First-principles data

formula & symmetry & case & method & remark & result & measured \\
\hline
NaBa$_3$TaO$_6$ & R$\bar{3}$c & F atom occupying an O lattice site (FO), under the most favorable growth conditions for the defect & r2SCAN with HSE06 band edges & further charges may be stable & formation energy (E$_F$ = E$_g$/2) -0.77 eV & - \\
HfTi$_2$Nb$_2$ & P2$_1$/m & - & DFT (r2SCAN) & - & mean Bader effective charge Q$_B$ of Hf 0.46 e; mean Bader effective charge Q$_B$ of Ti 0.61 e; mean Bader effective charge Q$_B$ of Nb -0.84 e & - \\
Cs$_2$Pt & P6$_3$/mmc & electrons in the conduction band & r2SCAN with spin–orbit coupling & - & absolute Seebeck coefficient S(T = 300 K) at doping level N = 1e+18 cm⁻³ -670 μV/K; absolute Seebeck coefficient S(T = 300 K) at doping level N = 1e+19 cm⁻³ -472 μV/K; absolute Seebeck coefficient S(T = 300 K) at doping level N = 1e+20 cm⁻³ -274 μV/K; absolute Seebeck coefficient S(T = 300 K) at doping level N = 1e+21 cm⁻³ -90 μV/K & - \\
CsCuTcBr$_6$ & P312 & - & r2SCAN+rVV10 shifted to the HSE06 gap & - & refractive index for 589 nm light polarised normal to the c axis 1.60; RI at 589 nm (along c) 2.02 & - \\
amorphous (ZnO)$_{0.876}$(Ga$_2$O$_3$)$_{0.124}$ & - & - & r2SCAN+rVV10 & a learned potential made the glass; this method failed its lab check; its conductivities tend to be low & Allen-Feldman thermal conductivity at 300 K 0.756 W/mK; thermal diffusivity α at 300 K 0.285 mm²/s & - \\
CH$_6$N$_8$O$_5$ & P2$_1$/m & - & r2SCAN+rVV10 & - & rigidity modulus 9.7 GPa; modulus of elasticity 25.2 GPa; Poisson's ratio σ 0.31; mass density 1.84 g/cm3; K 18.8 GPa; A^U 6.2 & - \\
SmCrO$_4$ & I4$_1$22 & - & r2SCAN+U & - & total mag. moment w/o 4f contribution 1 μB per formula unit; magnetic polarization J with 4f moments omitted 0.14 T & - \\
ordered In$_{0.8}$Ga$_{0.2}$As & Imm2 & uniaxially strained by -2% along [100] & DFT (PBEsol) & - & lowest zone-center optical phonon frequency (negative if imaginary) 43.31 1/cm & - \\
MgZn$_2$N$_2$ & P$\bar{3}$m1 & Zn antisite on the N site (ZnN) & r2SCAN with HSE06 band edges & further charges may be stable & number of unpaired electrons per defect of charge +3 0.00; number of unpaired electrons per defect of charge +2 1 & - \\
Y$_5$Bi$_3$ & P6$_3$/mcm & - & r2SCAN+rVV10 & - & saturation magnetization 0.064 T; spin polarisation at the Fermi level -15 % & - \\
YPd$_2$Ga & Pnma & - & DFT (r2SCAN) & - & mass density 8.47 g/cm3; energy above the convex hull of competing phases -14 meV per atom; cohesive energy (E$_{coh}$) 4.71 eV per atom; D(E$_F$) 0.57 per eV per atom & - \\
GeAsS & Pnna & - & r2SCAN+rVV10 & - & magnitude of C$_Q$(S) 26.7 MHz; maximum sulfur nuclear quadrupole resonance (NQR) frequency 13.8 MHz & - \\
ScNiPd & C2/m & - & DFT (r2SCAN) & - & principal component of the electric field gradient at the scandium site 1.46 ×10²¹ V/m²; (V$_{xx}$ − V$_{yy}$)/V$_{zz}$ at the Sc site 0.41; magnitude of C$_Q$(Sc) 7.78 MHz; maximum scandium nuclear quadrupole resonance (NQR) frequency 1.64 MHz; principal component of the electric field gradient at the nickel site 4.41 ×10²¹ V/m²; (V$_{xx}$ − V$_{yy}$)/V$_{zz}$ at the Ni site 0.11 & - \\
Fr$_3$TiF$_6$ & Immm & - & r2SCAN+U & - & distance between the nearest titanium and fluorine atoms 1.97 angstrom; distance between the nearest francium and fluorine atoms 2.87 angstrom & - \\
amorphous 59.2SiO$_2$·26.8Al$_2$O$_3$·14.1B$_2$O$_3$ & - & - & DFT (r2SCAN) & a learned potential made the glass & zero-frequency dielectric constant 5.072 & - \\
monoclinic Li$_2$ZrO$_3$ & - & - & hybrid DFT (HSE06) & - & magnetic moment 0.00 μB per atom & - \\
YCuOSe & P4/nmm & - & hybrid DFT (HSE06) & - & computed bandgap 2.61 eV & optical gap = 2.58 eV (polycrystal, bulk) \\
MgZrAu & P$\bar{6}$2m & - & DFT (r2SCAN) & - & principal component of the electric field gradient at the magnesium site 0.22 ×10²¹ V/m²; (V$_{xx}$ − V$_{yy}$)/V$_{zz}$ at the Mg site 0.19; magnitude of C$_Q$(Mg) 1.07 MHz; maximum magnesium nuclear quadrupole resonance (NQR) frequency 0.320 MHz; principal component of the electric field gradient at the zirconium site 5.62 ×10²¹ V/m²; (V$_{xx}$ − V$_{yy}$)/V$_{zz}$ at the Zr site 0.81 & - \\
Mn$_2$Ga$_2$Sn & C2/m & - & DFT (r2SCAN) & - & rigidity modulus 31.5 GPa; modulus of elasticity 81.1 GPa; Poisson's ratio σ 0.29; mass density 6.84 g/cm3; K 62.7 GPa; A^U 3.8 & - \\
VPt$_6$Au & P4/mmm & - & DFT (r2SCAN) & - & bulk modulus B 244 GPa & - \\
BaPbHgO$_2$I$_2$ & Cm & - & r2SCAN+rVV10 & - & computed smallest direct gap including spin–orbit coupling (SOC) 2.49 eV & - \\
LaAgIn$_5$ & P4/mmm & - & DFT (r2SCAN) & - & computed bandgap 0.00 eV & - \\
Dy$_2$CuGe$_4$O$_{12}$ & P$\bar{1}$ & - & DFT (r2SCAN) & - & mean atomic volume 13.2 Å³/atom & volume = 13.24 Å³/atom (diffraction) \\
Pd$_6$AuZn & C2/m & - & DFT (r2SCAN) & - & elastic constant C$_{46}$ -0.1 GPa & - \\
CrPt$_3$ & I4/mmm & at the lattice parameters of CrAu$_3$ & mBEEF & - & density of states N(E) averaged over approximately E$_F$ ± 0.2 eV 1.494 states/eV per atom; DOS spin polarization near E$_F$ 41.03 %; maximum atom-resolved spin moment 3.476 μ_B & unstrained CrPt3 (Pm-3m): ordered moment = 2.22 μB (for Cr, 300 K, ordered alloy) \\
Cs$_2$RbMgF$_6$ & Fm$\bar{3}$m & - & DFT (r2SCAN) & - & energy above hull (E$_{hull}$) 67 meV per atom; cohesive energy (E$_{coh}$) 3.81 eV per atom; mass density 4.07 g/cm3 & - \\
SrPb$_3$Se$_4$ & I4/mmm & - & r2SCAN+rVV10 & - & mean atomic volume 29.3 Å³/atom & - \\
Sc$_3$O$_2$S$_2$ & C2/m & - & DFT (r2SCAN) & - & real part of the dielectric function at 633 nm 1.9; imaginary part of the dielectric function at 633 nm 2.0 & - \\
NaLi$_2$Zr$_3$Se$_4$S$_2$ & Fddd & - & DFT (r2SCAN) & - & magnetic moment 0.00 μB per atom & - \\
Ca$_2$Pd$_4$GaAs$_3$ & P$\bar{4}$m2 & - & DFT (r2SCAN) & - & λ$_{dip}$ (reflectance) 420 nm; reflectance at the dip minimum 24 % & - \\
spinel Ni$_2$GeO$_4$ & - & O 1s XPS peak & hybrid DFT (HSE06) & - & core-electron binding energy (CEBE) measured from the VB top 527.84 eV & - \\
ordered Zr$_{0.5}$Ti$_{0.5}$Ga & P4/mmm & - & DFT (r2SCAN) & - & ε$_2$^inter(3 eV) 17; ε$_2$^inter(5 eV) 12 & - \\